compound	space group	system	method	remark	computed electronic band gap [eV]	experiment
cubic FeCoAlSi	F-43m	-	HSE06	-	0.00	-
hexagonal rubidium disulfide	P-62m	-	r2SCAN+rVV10	-	1.84	-
tetragonal W6PtRh	P4/mmm	at p = 4.5 GPa	PBEsol	-	0.00	-
tetragonal Al2CTe	I-42d	-	GW (G₀W₀@r2SCAN)	-	1.72	-
rhombohedral lithium niobite	R3m	-	HSE06	-	2.46	-
orthorhombic CsLi2Sb	Pmmn	-	HSE06	-	1.53	-
Tl4In2Se5	Pna21	-	HSE06+D3	-	1.65	-
monoclinic calcium molybdate	C2/m	-	GW (G₀W₀@r2SCAN)	-	6.89	CaMoO4 (tetragonal scheelite, I41/a): band gap = 4.5 eV (single crystal, optical absorption)
monoclinic lithium monophosphide	P21/c	-	HSE06	-	1.49	-
β-acetonitrile (C2H3N)	-	at p = 2 GPa	PBEsol+D3	-	6.24	-
hexagonal YRh3Sn2	P6/mmm	-	r2SCAN	-	0.00	-
monoclinic cadmium phosphorus triselenide	C2/m	-	HSE06	-	2.06	Cd2P2Se6 (rhombohedral, R-3): band gap = 2.28 eV
rhombohedral cesium nitrate	R3m	-	DD-RSH-CAM with spin-orbit coupling	-	9.03	-
Cs2BaPb2Te4	C2/m	+3.6% shear strain between [001] and [010]	HSE12	-	1.55	-
rhombohedral AuRhS2	R3m	-	HSE06	-	1.28	-
orthorhombic VFeAs2	Pmc21	-	HSE06	-	0.00	-
tetragonal CaMn4Ge6(001) slab	I-42m	thickness t = 4.4 Å	HSE06	-	0.00	-
rhombohedral La7OsBr12	R-3	-	HSE06	-	0.39	-
cubic Tl2NiPdCl6	Fm-3m	-	HSE06	-	1.62	-
cubic Nd3Cu3Sb4	I-43d	-	r2SCAN	4f levels left out	0.33	-
trigonal KTlTcF6	P-31c	-	HSE06	-	4.31	-
monoclinic ordered Cd0.5Zn0.5Te0.75Se0.25	C2	-	GW (G₀W₀@r2SCAN)	-	1.98	-
BaCuGa	P-1	-	r2SCAN+rVV10	-	0.00	-
monoclinic Li4AlCrO6	C2	-	HSE06	-	1.98	-
filled skutterudite LaOs4As12	-	under uniaxial strain of -2.4% in the [111] direction	optB88-vdW	-	0.00	unstrained LaOs4As12 (Im-3): band gap = 0 eV (a metal, no gap)
BiRuS	Pbca	-	HSE06	-	1.14	-
monoclinic Tl3AlS3	P21/c	-	r2SCAN+rVV10	-	1.90	-
orthorhombic Ga2STe2	Imm2	-	r2SCAN+D3(BJ)	-	1.86	-
monoclinic Mn(N2H5)Cl3·2H2O	P21/c	-	r2SCAN+U+rVV10	-	4.63	-
Gd4InAl3Ta2O16	P21	-	HSE06	-	2.45	-
orthorhombic BeSiP2	Pna21	-	PBEsol	-	1.03	-
orthorhombic AlIn2N2P	Imm2	-	r2SCAN	-	0.31	-